RuNi₃Ca₂P₄ [#115] by r2SCAN meta-GGA → cell volume per atom 14.6 Å3/atom
TaHf₂B₆ [#191] by r2SCAN-L → cell volume per atom 9.6 Å3/atom
SnAuTe₃ [#160] by r2SCAN+rVV10 → cell volume per atom 27.8 Å3/atom
GdIn2O4 [Cm] by r2SCAN meta-GGA → cell volume per atom 14.8 Å3/atom
rocksalt SrPo by GGA-PBEsol → cell volume per atom 38.6 Å3/atom; vs expt.: volume 39.23 Å³/atom (diffraction)
In2Se [P-3m1] by HSEsol+SOC → cell volume per atom 26.6 Å3/atom
InNaAs [#12] by r2SCAN+rVV10 → cell volume per atom 26.5 Å3/atom
BiZr₂NaTe₂ [#166], at 4.5 GPa by r2SCAN meta-GGA → cell volume per atom 26.0 Å3/atom